With HSE06, we obtain for ordered Hg0.2Zn0.8Te in P2_1 (carriers: both) a HSE06 minimum same-k energy spacing from the lowest conduction band to the next near the conduction band minimum (up to 5 eV) of 0.24 eV, a hole mass mh along the lowest-mass direction with the HSE06 hybrid functional of 0.35 m0, a mh* in the heaviest direction (HSE06) of 0.91 m0, an assured HSE06 hole DOS effective mass of 0.42 m0, a hole Fermi surface complexity factor (HSE06) of 0.9 and an assured Nv*K* for holes (HSE06) of 0.9.
Calculations on K2LiPO4 in C2/m with r2SCAN yield a m*_DOS (electrons) of 0.53 m0, an effective density of states at the conduction band edge at room temperature of 9.6e+18 cm⁻³, an energy separation to the next conduction band of 1.79 eV, an effective mass of a hole (m*h) of 18 m0, a mh* (DOS) of 11 m0 and a 300 K effective density of valence-band states NV of 8.9e+20 cm⁻³.
Calculations on Mo3Ru3Ga2 in R3m (+2% biaxial strain in the (0001) plane) with optB86b-vdW yield an average DOS within approximately ±0.2 eV of the Fermi level of 0.477 states/eV per atom.
With SOGGA, we obtain for aluminum-site germanium (GeAl) (next to 10 Al and 3 Co) in Co2Al5 in P6_3/mmc (1 in 20) an average DOS within approximately ±0.4 eV of the Fermi level of 0.288 states/eV per atom.
With r2SCAN, we obtain for RbAg5Se3 in P4/nbm an Ag 4d contribution to N(EF) in states per eV per Ag atom of 0.021 and a Se 4p contribution to N(EF) in states per eV per Se atom of 0.12.
Calculations on Cu2MgO4 in I4_1/a (at 300 K) with r2SCAN yield a phononic part of the thermal conductivity of 6.1 W/(m·K), a kL (no isotope scattering) of 6.1 W/(m·K), a κ_lat (grain size 100 nm) of 4.6 W/(m·K), a thermal diffusivity α (lattice only) of 1.9 mm²/s, an isochoric heat capacity Cv of 3.21 MJ/(m³ K) and a specific-heat-weighted anharmonic phonon linewidth in percent of frequency of 2.2.
Measurements on NiMnO3 (rhombohedral, R-3) find a band gap of 2.2 eV (nanostructure, UV-visible absorption). Calculations on ilmenite-type NiMnO3 with HSE06 yield a calculated energy gap of 3.22 eV.
With r2SCAN, we obtain for Zr2TiPt in P4/mmm a calculated band-gap energy (incl. SOC) of 0.00 eV.
With G0W0 from r2SCAN, we obtain for Al2CS in I-42d (start: r²SCAN) a smallest direct energy gap from single-shot GW with r²SCAN orbitals and eigenvalues of 2.97 eV and a lowest direct bandgap relative to the fundamental bandgap (one-shot GW from r2SCAN) of 0.00 eV.
Calculations on perovskite ScVO3 with HSE06 yield an electronic contribution to the dielectric constant of 5.00, a n of 2.24, a birefringence magnitude of 0.207, a reflectivity below the band gap of 0.146 and an electronic polarisability of 7.05 Å³ per formula unit.
When Na4Sn (phase not stated) is measured, the formation enthalpy is -21 kcal/mol (298 K). With r2SCAN, we obtain for Na4Sn in R-3m a formation energy per atom of -0.18 eV/atom.
Calculations on ordered Sc0.4In0.2Al0.4N in C2/m (-1% biaxial strain in the (001) plane) with HSE06 yield a calculated energy gap of 3.04 eV.
With r2SCAN, we obtain for Be3Ga8GeSi2B2As16 in P1 a bulk modulus B of 81 GPa.
With HSE06 + spin-orbit coupling, we obtain for electrons in the conduction band of PdSb2S4 in P2_1/c a (S²σ/τ)_max at room temperature of 26 ×10¹⁰ W/(m K² s), a (S²σ/τ)_max at T = 600 K of 52 ×10¹⁰ W/(m K² s) and a (S²σ/τ)_max at T = 900 K of 66 ×10¹⁰ W/(m K² s).
With r2SCAN+rVV10, we obtain for C13H15CdI2N5 in P-1 a calculated energy gap of 2.78 eV.
With r2SCAN, we obtain for Pd9Ag2Sn in P4/mmm a mean interband ε″ (800–2500 nm) of 53.
Calculations on RbPb2Nb3O10 in P4/mmm with r2SCAN + spin-orbit coupling yield a valence-band spin splitting of 0.00 meV, a valence-band spin-splitting constant of 0.00 eV Å, a magnitude of the conduction-band spin splitting of 0.00 meV and a SOC-induced spin-splitting parameter α (conduction band) of 0.00 eV Å.
With r2SCAN, we obtain for KBe4P3 in P4/mmm a bulk modulus B of 56 GPa.
Calculations on Ag6SbF12 in R-3 with r2SCAN+rVV10 yield a volume per atom of 15.4 Å^3/atom.
Measurements on In (I4/mmm) find a volume of 26.02 Å³/atom (diffraction). With HSE06, we obtain for In in Im-3m a volume per atom of 27.1 Å^3/atom.
Calculations on a substitutionally disordered alloy of IrxRh1−xO2 (x = 0.75) in P4_2/mnm with r2SCAN yield a ΔE_mix of -13.4 meV per atom, a mixing enthalpy interaction parameter of -0.214 eV per shared site, a net spin magnetic moment per atom of 0.00 Bohr magnetons per atom, a crystallographic density Dx of 10.59 g/cm³ and a volume expansion relative to Vegard's rule of 0.0 %.
Calculations on tetragonal LaC2 in I4/mmm with r2SCAN yield an electronic DOS at the Fermi energy of 0.33 per eV per atom.
With r2SCAN with HSE06 band edges, we obtain for Na on Ti's site in rutile TiO2 in P42/mnm (in the growth that favours it most) (remark: further charges may be stable) a defect formation energy of the +1 charge state for EF at the valence band edge of 4.82 eV, a defect formation energy of the 0 charge state for EF at the valence band edge of 5.46 eV, a defect formation energy of the -1 charge state for EF at the valence band edge of 6.49 eV and a defect formation energy of the -3 charge state for EF at the valence band edge of 6.99 eV.
With r2SCAN, we obtain for LaYCo2Ga2 in P-3m1 a ⟨q_Bader⟩(La) of 1.39 e, a ⟨q_Bader⟩(Y) of 1.62 e, a ⟨q_Bader⟩(Co) of -0.73 e and a ⟨q_Bader⟩(Ga) of -0.77 e.